Calculated properties

When TbMoO4Cl (C2/m) is calculated with r2SCAN (remark: without LO-TO splitting), the top optical phonon is 969 cm⁻¹.
When trigonal GaAl₃As₃Sb (P3m1) (-2.4% isotropic strain within the (0001) plane) is calculated with PET-MAD-S 1.6 (machine-learned potential) (remark: without LO-TO splitting), the top optical phonon is 384 cm⁻¹.
We ran GAM on orthorhombic PbZn₂Te₃ (Imm2) (remark: without LO-TO splitting) and found that its top optical phonon is 147 cm⁻¹.
We ran r2SCAN on CaCu (Cmcm) (on the lattice of CaAu) (remark: without LO-TO splitting) and found that its top optical phonon is 182 cm⁻¹.
We ran r2SCAN+U on orthorhombic Mg₃₀MnFeO₃₂ (Pmmm) (remark: without LO-TO splitting) and found that its top optical phonon is 633 cm⁻¹.
We ran r2SCAN+rVV10 on Ba3U2VS9 (P-3m1) (remark: has imaginary modes; without LO-TO splitting) and found that its top optical phonon is 413 cm⁻¹.
We ran PBEsol on tetragonal TiZnIn₂ (P4/mmm) (remark: doubtful: differences from other cells or methods may come from unequal k-meshes, smearings or other settings; without LO-TO splitting) and found that its top optical phonon is 240 cm⁻¹.
When tetragonal Ba₃Sc₂Cu₂O₅Se₂ (I4/mmm) is calculated with HSE06 (remark: without LO-TO splitting), the top optical phonon is 724 cm⁻¹.
When hexagonal Sn₆PdSe₂ (P6̄2m) is calculated with PBEsol (remark: without LO-TO splitting), the top optical phonon is 156 cm⁻¹.
When trigonal BeMn₂O₈ (P3̄m1) is calculated with optB86b-vdW+U (remark: without LO-TO splitting), the top optical phonon is 1014 cm⁻¹.
When tetragonal V₃Se₂ (I4/mmm) is calculated with r2SCAN+rVV10 (remark: without LO-TO splitting), the top optical phonon is 372 cm⁻¹.
We ran HSE06 on cubic ReO₃ (Pm3̄m) (under an applied pressure of 12 GPa) (remark: without LO-TO splitting) and found that its top optical phonon is 799 cm⁻¹.
When monoclinic NaAlW₂O₈ (C2/c) is calculated with r2SCAN (remark: without LO-TO splitting), the top optical phonon is 1024 cm⁻¹.
When monoclinic CsSi(P₂O₇)F (P2₁) is calculated with r2SCAN (remark: without LO-TO splitting), the top optical phonon is 1276 cm⁻¹.
When HfGe2 (Cmcm) (-4.5% biaxial strain in the (010) plane) is calculated with r2SCAN (remark: without LO-TO splitting), the top optical phonon is 277 cm⁻¹.
When tetragonal Li₈N₂Te (I4₁md) is calculated with r2SCAN (remark: without LO-TO splitting), the top optical phonon is 648 cm⁻¹.
When tetragonal Rb₂CdBr₄ (I4/mmm) is calculated with PBEsol (remark: without LO-TO splitting), the top optical phonon is 165 cm⁻¹.
We ran r2SCAN+rVV10 on monoclinic Ag₂ZnSnTeS₃ (Cm) (remark: without LO-TO splitting) and found that its top optical phonon is 336 cm⁻¹.
We ran r2SCAN on cubic MgGa₃O (Pm3̄m) (remark: without LO-TO splitting) and found that its top optical phonon is 165 cm⁻¹.
When tetragonal ordered Mg₀.₅Zn₀.₅La (P4/mmm) is calculated with vdW-DF2 (remark: without LO-TO splitting), the top optical phonon is 179 cm⁻¹.
We ran rVV10 on monoclinic HfZrSe₂Te₂ (Cm) (-1.5% isotropic strain within the (100) plane) (remark: without LO-TO splitting) and found that its top optical phonon is 222 cm⁻¹.
When wurtzite GaN (P6₃mc) (under +6.75% shear between [11̄00] and [112̄0]) is calculated with PBEsol+D4 (remark: without LO-TO splitting), the top optical phonon is 693 cm⁻¹. Experiment gives unstrained GaN (P63mc) a highest zone-centre phonon of 692 cm⁻¹ (300 K, inelastic x-ray scattering).
When rhombohedral CaCd₂ZnSe₄ (R3m) is calculated with HISS (remark: without LO-TO splitting), the top optical phonon is 263 cm⁻¹.
When elpasolite Cs₂AgInCl₆ is calculated with r2SCAN+rVV10 (remark: without LO-TO splitting), the top optical phonon is 293 cm⁻¹. In experiments on it, the highest zone-centre phonon is 298 cm⁻¹ (powder, Raman spectroscopy).